Computed values

When YScInN3 (No. 44) is calculated with HSE06 hybrid DFT, the length of lattice vector a is 3.313 Å, the lattice parameter b is 4.710 Å, the lattice parameter c is 9.852 Å, the theoretical density is 6.281 g cm⁻³ and the mean nearest-neighbor separation is 2.294 Å.
When the 99Ru Mössbauer spectrum of Mg2RuB6 (Pbam) is calculated with r2SCAN meta-GGA, the Ru Mössbauer isomer shift with respect to ruthenium metal is -0.19 mm/s, the e²qQ for Ru is 0.40 mm/s, the V_zz(Ru) is 5.21 ×10²¹ V/m² and the (V_xx − V_yy)/V_zz at the Ru site is 0.58.
When C8H10MnN4O6 (No. 14) is calculated with r2SCAN+rVV10, the average spin moment per Mn atom including induced moments is 5 μ_B.
We ran r2SCAN+U on Cu2Fe3Ti(PO4)6 (No. 1) and found that its log-log slope of magnetic moment versus volume is -0.08 and its bulk modulus is 125 GPa.
When PdAu2Te6 (No. 162) is calculated with r2SCAN+rVV10, the electronic density of states N(E_F) with SO coupling is 0.55 per eV per atom.
We ran HSE06+D3(BJ) on BiRhCl6 (No. 5) (keeping the BiRhBr6 lattice) and found that its minimum optical phonon frequency ω_min at the Γ point (imaginary modes negative) is -30.21 cm^-1.
When Tl2PdCl6 (No. 225) is calculated with r2SCAN+rVV10, the valence-band separation E_v1 − E_v2 is 0.00 eV.
When a-Co65B19Nb16 is calculated with r2SCAN meta-GGA (remark: a learned potential made the glass), the density (d) is 8.443 g cm⁻³, the average number of nearest neighbors per atom is 12.225, the mean bond distance is 2.490 Å and the E_form is -0.035 eV atom⁻¹.
We ran r2SCAN with HSE06 band edges on interstitial O in Zn2BeO3 (Imm2) and found that its charge-state transition level (+1/0) referenced to the VBM is 0.69 eV, its donor ionization energy (+1/0) is 2.88 eV, its acceptor ionization energy (0/-1) is 2.57 eV and its charge-state transition level (0/-1) under the CBM is 1.00 eV.
When InSbTe3 (No. 160) is calculated with r2SCAN+rVV10, the average electron effective mass is 0.21 m₀.
When BaSiN2 (Cmce) is calculated with r2SCAN meta-GGA, the average electron effective mass is 0.98 m₀.
We ran r2SCAN meta-GGA on Ba2PdAu3Ge4 (P-4m2) and found that its unscreened Drude plasma frequency ħω_p is 4.55 eV, its smallest principal Drude plasma energy ħω_p is 2.84 eV, its position of the lowest plasmon resonance is 12.06 eV, its plasmonic figure of merit −ε′/ε″ at 633 nm is 0.25, its percentage of solar radiation absorbed by an opaque slab is 40 % and its light transmittance τ_v of a 10 nm layer is 35 %.
We ran r2SCAN meta-GGA on Li2SeO4·H2O (No. 4) and found that its single-crystal elastic constant C11 is 40.8 GPa, its single-crystal elastic constant C12 is 7.7 GPa, its single-crystal elastic constant C13 is 15.5 GPa, its single-crystal elastic constant C22 is 46.8 GPa, its single-crystal elastic constant C23 is 10.1 GPa and its single-crystal elastic constant C33 is 45.2 GPa.
We ran r2SCAN+rVV10 and HSE06 on Cs2MnSe2 (Ibam) and found that its high-frequency dielectric constant is 3.95, its vibrational part of the static dielectric constant is 3.32, its refractive index is 1.99, its birefringence Δn is 0.160, its normal-incidence reflectivity from ε_∞ is 0.109 and its optical polarizability is 21.1 Å³ per formula unit.
When CaGeS2 (No. 31) is calculated with r2SCAN meta-GGA, the Ge quadrupolar coupling constant C_Q (absolute value) is 30.5 MHz and the highest nuclear quadrupole resonance frequency of germanium is 5.03 MHz.
We ran r2SCAN+U and HSE06 on FeZrF6 (No. 71) (remark: has imaginary modes) and found that its high-frequency dielectric constant is 2.05, its vibrational part of the static dielectric constant is 3.81, its refractive index is 1.43, its birefringence Δn is 0.010, its normal-incidence reflectivity from ε_∞ is 0.031 and its optical polarizability is 8.39 Å³ per formula unit.
We ran r2SCAN meta-GGA on CaMgPt2Si2 (No. 164) and found that its atomic volume is 18.1 Å³ per atom.
When Ca2PtAu3Ga4 (No. 115) is calculated with r2SCAN meta-GGA, the reflectivity at 450 nm is 62 %, the reflectivity at 550 nm is 70 %, the reflectivity at 633 nm is 72 % and the reflectivity at 650 nm is 72 %.
When SrNiYTaO6 (No. 216) is calculated with HSE06 hybrid DFT, the atomic volume is 12.2 Å³ per atom.
We ran rVV10 on Cd2MnI5Cl (Cm) (+3% uniaxial strain along [100]) and found that its maximum site-projected spin moment is 4.394 μ_B, its E_strained − E_unstrained is 2.971 meV per atom and its uniaxial stress (tension positive) is 0.907 GPa.
We ran GGA-PBEsol on MgTiNi4 (No. 216) (keeping the MgHfNi4 lattice) and found that its density of states within about 0.2 eV of the Fermi energy is 0.768 states/eV per atom, its isotropically averaged Drude plasma energy is 2.470 eV and its ρ × λ (directional average) is 19.96 10⁻¹⁶ Ω m².
We ran HSE06 hybrid DFT on a native F interstitial in BaPbF6 (barium hexafluoroplumbate) (No. 148) and found that its charge-state transition level (+1/0) referenced to the VBM is 1.47 eV, its donor ionization energy (+1/0) is 3.90 eV, its acceptor ionization energy (0/-1) is 2.35 eV and its charge-state transition level (0/-1) under the CBM is 3.01 eV.
We ran r2SCAN+rVV10 on lead zirconate (001) with a calcium selenide (100) overlayer and found that its interface separation energy is 1.44 J m-2, its shortest distance across the interface is 2.50 Å and its interface dipole (ID) is 0.911 eV.
We ran HSE06 hybrid DFT on C on O's site in Hf3O3N2 (Cmcm) (site 4c at 0 0.75 0.25) (remark: further charges may be stable) and found that its charge-state transition level (+4/+2) referenced to the VBM is 1.67 eV, its charge-state transition level (+4/+2) under the CBM is 2.91 eV, its charge-state transition level (+2/-2) referenced to the VBM is 1.87 eV and its charge-state transition level (+2/-2) under the CBM is 2.70 eV.
We ran r2SCAN shifted to the HSE06 gap on Na2SrThF8 (No. 119) and found that its long-wavelength refractive index is 1.46, its high-frequency dielectric constant is 2.14, its index of refraction n for 589 nm light is 1.47, its zero-frequency electronic birefringence Δn(0) is 0.005, its refractive-index anisotropy at 589 nm is 0.005 and its Abbe number is 93.
Experiment gives Co(H2PO2)Cl·H2O (Pbca) a volume of 11.50 Å³/atom (diffraction). We ran r2SCAN+U+rVV10 on Co(H2PO2)Cl·H2O (No. 61) and found that its atomic volume is 11.2 Å³ per atom.
We ran r2SCAN meta-GGA on BaCa4Si3 (P4/mmm) and found that its shear modulus of elasticity is 26.8 GPa, its elastic modulus (E) is 65.5 GPa, its Poisson's ratio ν is 0.22, its theoretical density is 2.63 g cm⁻³, its bulk modulus is 39.2 GPa and its universal anisotropy index (5G_V/G_R + K_V/K_R − 6) is 0.03.
When Ag2AuAsS4 (No. 82) is calculated with HSE06 with spin–orbit coupling, the intrinsic Seebeck coefficient at 600 K with DOS scattering is -691 μV/K and the intrinsic Seebeck coefficient at 900 K with DOS scattering is -441 μV/K.
When SrNi9P5 (No. 194) is calculated with r2SCAN meta-GGA, the Ni 3d orbital occupancy per atom is 8.9, the barycentre of the filled part of the Ni 3d band referenced to the Fermi energy is -2.45 eV, the P 3p orbital occupancy per atom is 3.9 and the barycentre of the filled part of the P 3p band referenced to the Fermi energy is -5.18 eV.
When BaCuOsO5 (No. 15) is calculated with r2SCAN+U, the Drude plasma energy ħΩ_p is 0.86 eV, the rms band velocity at the Fermi level is 1.48 ×10⁵ m/s, the ρ_0 × λ is 108 ×10⁻¹⁶ Ω m², the lowest plasma frequency ω_p is 0.54 eV, the plasma frequency along the direction where it is highest is 1.27 eV and the ρλ product along the best axis is 50.0 ×10⁻¹⁶ Ω m².
When SrAgP (No. 194) (temperature: 300, doping: 20) is calculated with r2SCAN with spin-orbit coupling, the electron m*_cond at n = 10²⁰ cm⁻³ and 300 K is 0.65 m₀, the maximum n-type power factor at room temperature (τ = 10 fs) is 37.2 μW/(cm K²), the doping-optimised n-type power factor along the most favourable axis at room temperature for a 10 fs scattering time is 51.3 μW/(cm K²), the p-type conductivity mass at room temperature and a doping level of 10²⁰ cm⁻³ is 0.24 m₀, the power factor S²σ at optimal hole doping at room temperature for a relaxation time of 10 fs is 5.3 μW/(cm K²) and the doping-optimized p-type power factor along the most favorable axis at room temperature for a 10 fs scattering time is 7.4 μW/(cm K²).
We ran r2SCAN meta-GGA on Li3Rh3GeO8 (R-3m) and found that its V_zz(Ge) is 3.46 ×10²¹ V/m², its (V_xx − V_yy)/V_zz at the Ge site is 0.00, its Ge quadrupolar coupling constant C_Q (absolute value) is 16.4 MHz and its highest nuclear quadrupole resonance frequency of germanium is 2.73 MHz.